{"compound": "triclinic K2NaH2IO6·4H2O", "space_group": "P-1", "method": "HSE06 hybrid DFT", "computed Eg^dir [eV]": 4.70}
{"compound": "BaBr2·2H2O", "space_group": "C2/c", "method": "GW (G0W0 from r2SCAN)", "computed Eg^dir [eV]": 7.22, "spectral weight of the quasiparticle peak at the VBM": 0.81, "renormalisation factor Z at the conduction-band minimum": 0.86, "computed Eg^SOC [eV]": 7.08, "computed smallest direct gap including spin–orbit coupling (SOC) [eV]": 7.08}
{"compound": "monoclinic BiFeCr2O8", "space_group": "C2/m", "method": "HSE06 hybrid DFT", "computed Eg^dir [eV]": 1.73, "computed Eg^SOC [eV]": 1.61}
{"compound": "cubic strontium cyanamide (SrCN2)", "space_group": "Pa-3", "method": "HSE06 hybrid DFT", "computed Eg^dir [eV]": 5.90, "computed Eg^SOC [eV]": 5.66}
{"compound": "Ba3PaPu2O9", "space_group": "C2/m", "method": "r2SCAN+U", "computed Eg^dir [eV]": 0.40, "computed Eg^SOC [eV]": 0.35}
{"compound": "orthorhombic K3NaH4", "space_group": "Cmmm", "method": "HSE06 hybrid DFT", "computed Eg^dir [eV]": 4.19, "computed Eg^SOC [eV]": 4.06}
{"compound": "orthorhombic CdIn2P2Te", "space_group": "Imm2", "method": "HSE06 hybrid DFT", "computed Eg^dir [eV]": 1.20}
{"compound": "monoclinic hafnia", "method": "PBE0", "computed Eg^dir [eV]": 6.55, "measured": "smallest direct gap 5.61 eV (monoclinic, powder, 300 K, diffuse reflectance)"}
{"compound": "Na2In2GeSe6", "space_group": "Cc", "method": "optB86b-vdW", "computed Eg^dir [eV]": 1.33, "measured": "band gap 2.47 eV (monoclinic)"}
{"compound": "C12H6Br2Cu2FeN8", "space_group": "C2/c", "method": "HSE06 hybrid DFT", "computed Eg^dir [eV]": 2.41, "computed Eg^SOC [eV]": 2.32}
{"compound": "monoclinic NpOF3", "space_group": "C2/m", "method": "HSE06 hybrid DFT", "computed Eg^dir [eV]": 3.68}
{"compound": "trigonal Li6HfZr2N6", "space_group": "P-31m", "method": "HSE06 hybrid DFT", "computed Eg^dir [eV]": 3.44, "computed Eg^SOC [eV]": 2.78, "computed smallest direct gap including spin–orbit coupling (SOC) [eV]": 3.44}